DFT results

## Nb5W4 (I4/mmm)
r2SCAN results
volume: 17.0 Å³ per atom

## NaK$_{2}$P (Fm-3m)
BEEF-vdW results
volume: 31.5 Å³ per atom

## V$_{2}$Se$_{5}$ (C2/c)
r2SCAN results
remark: doubtful
volume: 21.8 Å³ per atom

## VMo$_{2}$S$_{4}$ (C2/m)
r2SCAN results
volume: 16.5 Å³ per atom
experimental value: volume 16.03 Å³/atom (diffraction)

## Sc5Sn4 (Cmce)
r2SCAN results
volume: 24.1 Å³ per atom

## La$_{3}$Pt$_{3}$Bi$_{4}$ (I-43d), (001) in-plane biaxial strain of +1%
PET-OMAD-S (machine-learned potential) results
volume: 26.1 Å³ per atom

## Mg$_{4}$Zn$_{3}$O$_{7}$ (R-3m), (0001) in-plane biaxial strain of -3%
rigid-ion Morse (force field) results
volume: 8.9 Å³ per atom

## V$_{4}$Cr (R-3m)
HSE06 results
volume: 12.6 Å³ per atom

## Mg3Cd3Se2Te4 (P3m1)
r2SCAN results
volume: 32.0 Å³ per atom

## V$_{4}$In$_{2}$CO (P-3m1)
SOGGA results
volume: 13.1 Å³ per atom

## Zr$_{8}$C$_{4}$O$_{3}$ (C2/m)
r2SCAN results
volume: 13.4 Å³ per atom

## VAu (P4/mmm), ε_[001] = +1.5%, uniaxial
PBEsol results
volume: 14.9 Å³ per atom

## beta-SnSe
r²SCAN+rVV10 results
volume: 26.6 Å³ per atom
experimental value: SnSe (Fm-3m): volume 27.27 Å³/atom (diffraction)

## CV2 (P-3m1), +1% biaxial strain in the (11-20) plane
HSE06 results
volume: 10.6 Å³ per atom
experimental value: unstrained CV2 (Pbcn): volume 10.99 Å³/atom (diffraction)

## CuUI$_{6}$ (C2)
r²SCAN+rVV10 results
volume: 39.0 Å³ per atom

## BiOF (R-3m)
HSE06 results
volume: 15.6 Å³ per atom
experimental value: BiOF (P4/nmm): volume 14.66 Å³/atom (diffraction)